Computed values

r2SCAN predicts that LaScAu₄Al₂ (R-3m) has a density of states at the Fermi energy including spin-orbit interaction of 0.48 per eV per atom. r2SCAN gives divanadium trisulfide (P2₁/m) a V/N of 17.2 Å³ per atom. r²SCAN+rVV10 predicts that ZrGeTe₄ (Cmc2₁) has a hull distance of 0.0 meV per atom, an atomisation energy per atom of 3.94 eV atom⁻¹, a mass density of 6.23 g/cm^3 and a spin-orbit-corrected formation energy per atom of -0.595 eV atom⁻¹. HSE06 gives the (001) surface of CdGa2SnO6 (C2/c) (5.5 Å film) a calculated Eg (direct) of 3.016 eV. PET-OMat-S (machine-learned potential) gives HfO2 (P42/nmc) (+1% uniaxial strain along [110]) a V/N of 11.3 Å³ per atom. In the lab, unstrained HfO2 (P21/c) shows a volume of 11.53 Å³/atom (diffraction). r2SCAN predicts that KInF₂Cl₂ (P4/mmm) has an E_f of -2.32 eV atom⁻¹. r²SCAN+rVV10 shifted to the HSE06 gap predicts that NaLi₂TaSe₄ (P-42m) has a n⊥c (λ = 589 nm) of 2.06 and an index of refraction for c-polarized light (589 nm) of 2.02. r²SCAN+rVV10 predicts that Y₇SbP₅ (Cmcm) has an average net Bader charge per Y atom of 1.69 e, an average net Bader charge per Sb atom of -1.94 e and an average net Bader charge per P atom of -1.98 e. r2SCAN predicts that ScAgAl (P-6m2) has an average net Bader charge per Sc atom of 1.50 e, an average net Bader charge per Ag atom of -1.77 e and an average net Bader charge per Al atom of 0.27 e. r2SCAN predicts that La2O2Te (P-3m1) has a V/N of 22.6 Å³ per atom. In experiments on La2O2Te (I4/mmm), the volume is 22.26 Å³/atom (diffraction). PBEsol predicts that Ti2Mo (Cmcm) has a lowest Γ-point phonon frequency excluding acoustic modes (imaginary reported as negative) of 116.1 1/cm. HSEsol gives Mg₂₅Al₂O₂₈ (C2/m) a mass density of 3.68 g/cm^3 and a decomposition energy (negative if stable) of 47 meV per atom. HSE06 gives PtV₂Te₆ (C2/m) a calculated bandgap energy of 0.00 eV. r²SCAN+U predicts that BaCuFeAmO5 (P4mm) has a shortest Fe–O distance of 1.85 Å, a shortest Cu–O distance of 1.96 Å, a shortest Am–O distance of 2.44 Å and a shortest Ba–O distance of 2.78 Å. r²SCAN + SOC predicts that Hf₂ZrCo₂Si₃ (Cmcm) has a m_orb(Co) for M ∥ a of 0.050 μ_B, a Zr orbital moment for magnetization along the c axis of -0.002 μ_B and a Co orbital moment for magnetization along the c axis of 0.045 μ_B. r2SCAN gives Ti₄Co₂Ga₅ (P2/m) a Vzz at the Co nucleus of 6.77 ×10²¹ V/m², a cobalt electric field gradient (EFG) asymmetry parameter of 0.36, a Co quadrupolar coupling constant CQ (absolute value) of 68.8 MHz and a frequency of the uppermost Co NQR line of 14.5 MHz. r2SCAN gives Be₄TeO₇ (F-43m) (remark: signs depend on the cell's orientation) a purely electronic Pockels coefficient r41 of 0.04 pm/V. r²SCAN + SOC gives conduction electrons in langasite-type calcium tantalum aluminum silicate (remark: The electrons are so heavy that they may hop rather than move in bands, which the calculation assumes) a thermoelectric power (TEP) at room temperature with doping of 1e+18 per cubic centimetre of -777 uV/K, a thermoelectric power (TEP) at room temperature with doping of 1e+19 per cubic centimetre of -578 uV/K, a thermoelectric power (TEP) at room temperature with doping of 1e+20 per cubic centimetre of -380 uV/K and a thermoelectric power (TEP) at room temperature with doping of 1e+21 per cubic centimetre of -177 uV/K. r2SCAN gives AgZnAl₂ (R-3m) a resistivity temperature coefficient α at room temperature of 0.37 % per K, an electrical resistivity at 77 K of 1.2 uOhm cm, a 8 nm wire resistivity at room temperature along the best of three axes of 15 uOhm cm, a current-weighted electron mean free path at room temperature of 14 nm, a Drude relaxation time at room temperature of 11 fs and a Wiedemann–Franz electronic thermal conductivity at room temperature of 92 W/m·K. r2SCAN predicts that Mg₃In₂Ga₂ (P-1) (remark: metallic, and in good metals electrons carry most of the heat) has a Pugh's ductility index (B/G) of 2.80, a speed of longitudinal sound waves of 3.74 km s⁻¹, a transverse acoustic velocity of 1.84 km s⁻¹, an average sound speed v_avg of 2.07 km s⁻¹, a θD of 221 K and a minimum phonon thermal conductivity of 0.53 W/m·K. TASK predicts that YIrH₆ (R-3m) has a harmonic average of the effective mass of holes over crystal directions of 0.319 m_e. r2SCAN gives KNa₄CuO₂Se (P4/mmm) an E_f of -1.25 eV atom⁻¹. r2SCAN gives Mg₃PdCu₂ (P-3m1) a modulus of rigidity (G) of 36.6 GPa, an E-modulus of 96.1 GPa, a Poisson ratio of 0.31, a mass density of 5.51 g/cm^3, a bulk modulus B of 85.1 GPa and an elastic anisotropy (universal index) of 3.1. r2SCAN predicts that Ag₅Cl₂F₅ (P-1) has an E_f of -1.06 eV atom⁻¹.